{"compound": "Y3Ru2In", "space_group": "P4/mmm", "system": "+1% biaxial strain in the (110) plane", "method": "DFT-r2SCAN", "volume per atom [A^3/atom]": 22.2}
{"compound": "Ni₂AuSe₄ (nickel gold selenide)", "space_group": "P1̄, triclinic", "method": "DFT-r2SCAN", "volume per atom [A^3/atom]": 21.8}
{"compound": "TmMgAgSb₂ (thulium magnesium silver antimonide)", "space_group": "P3m1, trigonal", "method": "r²SCAN+rVV10", "volume per atom [A^3/atom]": 25.6}
{"compound": "SrCa2HgF8", "space_group": "Pmmm", "method": "DFT-r2SCAN", "volume per atom [A^3/atom]": 14.3}
{"compound": "RuNi3Al4", "space_group": "Im-3m", "method": "rMS-RPBEl", "volume per atom [A^3/atom]": 12.3}
{"compound": "ScZr5C6", "space_group": "C2/m", "method": "DFT-r2SCAN", "volume per atom [A^3/atom]": 13.0}
{"compound": "VNiSi (vanadium nickel silicide)", "space_group": "Imma, orthorhombic", "method": "DFT-r2SCAN", "volume per atom [A^3/atom]": 11.6}
{"compound": "Y₂CuN (yttrium copper nitride)", "space_group": "Cmcm, orthorhombic", "method": "DFT-r2SCAN", "volume per atom [A^3/atom]": 17.9}
{"compound": "chalcopyrite ZnGeP₂", "method": "SCAN", "volume per atom [A^3/atom]": 19.9, "experiment": "volume 20.05 Å³/atom (diffraction)"}
{"compound": "FeSbAs", "space_group": "Pmn2₁, orthorhombic", "method": "DFT-r2SCAN", "volume per atom [A^3/atom]": 18.4}
{"compound": "NiGe (nickel germanide)", "space_group": "Pmmn, orthorhombic", "method": "DFT-PBEsol", "volume per atom [A^3/atom]": 12.8, "experiment": "NiGe (Pnma): volume 13.40 Å³/atom (diffraction)"}
{"compound": "SrIr₂O₅ (strontium iridium oxide)", "space_group": "P4bm, tetragonal", "method": "DFT-r2SCAN", "volume per atom [A^3/atom]": 12.4}
{"compound": "Cd5SSe3Te", "space_group": "R3m", "system": "+2.4% uniaxial strain along [11-20]", "method": "PET-MAD-S 1.6 (machine-learned potential)", "volume per atom [A^3/atom]": 29.5}
{"compound": "Ge4Si", "space_group": "C2/m", "method": "PET-MAD-S 1.6 (machine-learned potential)", "volume per atom [A^3/atom]": 22.3}
{"compound": "Sr₂Y₂CP₂", "space_group": "Pnma, orthorhombic", "method": "DFT-r2SCAN", "volume per atom [A^3/atom]": 25.6}
{"compound": "Sr-Zn-In compound Sr₃Zn₃In₂", "space_group": "Cmcm, orthorhombic", "method": "DFT-r2SCAN", "volume per atom [A^3/atom]": 27.8}
{"compound": "NpTi₂O₆ (neptunium titanium oxide)", "space_group": "C2/m, monoclinic", "method": "r²SCAN+U", "volume per atom [A^3/atom]": 12.4}
{"compound": "Ta-Nb-Au-Ag compound TaNbAu₈Ag₂", "space_group": "P4/mmm, tetragonal", "system": "under uniaxial strain of +1.5% in the [001] direction", "method": "PET-OMat-S (machine-learned potential)", "volume per atom [A^3/atom]": 17.9}
{"compound": "VCrGa", "space_group": "C2/m", "method": "DFT-r2SCAN", "volume per atom [A^3/atom]": 13.4}
{"compound": "Zn₃V₂O₈ (zinc vanadium oxide)", "space_group": "P1̄, triclinic", "method": "DFT-PBEsol", "volume per atom [A^3/atom]": 12.3}
{"compound": "C₂H₃F₂NO", "space_group": "P2₁/c, monoclinic", "method": "r²SCAN+rVV10", "volume per atom [A^3/atom]": 8.9, "experiment": "volume 10.11 Å³/atom (diffraction)"}
{"compound": "zinc-blende Si₀.₅Ge₀.₅", "space_group": "F4̄3m, cubic", "system": "under uniaxial strain of -2.4% in the [001] direction", "method": "DFT-r2SCAN", "volume per atom [A^3/atom]": 21.1}
{"compound": "ordered Sc₀.₅Al₀.₅N", "space_group": "Cmmm, orthorhombic", "method": "PET-OMAD-S (machine-learned potential)", "volume per atom [A^3/atom]": 9.9}
{"compound": "La3MoO6", "space_group": "P-1", "method": "DFT-r2SCAN", "volume per atom [A^3/atom]": 16.9}
{"compound": "hexagonal GaTe", "method": "rVV10", "volume per atom [A^3/atom]": 31.7, "experiment": "GaTe (C2/m): volume 29.94 Å³/atom (diffraction)"}
{"compound": "Sr₂ZrIrO₆ (strontium zirconium iridium oxide)", "space_group": "P2₁/c, monoclinic", "method": "DFT-r2SCAN", "volume per atom [A^3/atom]": 13.1}
{"compound": "Ta-Mo-Zn compound Ta₂MoZn", "space_group": "P4/mmm, tetragonal", "method": "DFT-r2SCAN", "volume per atom [A^3/atom]": 16.3}
{"compound": "Ge9Te2", "space_group": "P-4m2", "method": "r²SCAN+rVV10", "volume per atom [A^3/atom]": 25.5}
{"compound": "Pd-Bi compound PdBi₂", "space_group": "Fm3̄m, cubic", "method": "DFT-r2SCAN", "volume per atom [A^3/atom]": 26.3, "experiment": "PdBi2 (I4/mmm): volume 24.46 Å³/atom (diffraction)"}
{"compound": "Mg₂YSi₂ (magnesium yttrium silicide)", "space_group": "P4/mmm, tetragonal", "system": "-0.8% (001) biaxial strain", "method": "WC", "volume per atom [A^3/atom]": 19.5}
{"compound": "fluorite-type AuIn₂", "system": "under uniaxial strain of -0.8% in the [111] direction", "method": "AM05", "volume per atom [A^3/atom]": 23.7, "experiment": "unstrained AuIn2 (Fm-3m): volume 22.91 Å³/atom (diffraction)"}
{"compound": "La-Pb-Sn compound La₂Pb₅Sn₃", "space_group": "P4/mmm, tetragonal", "method": "DFT-r2SCAN", "volume per atom [A^3/atom]": 29.7}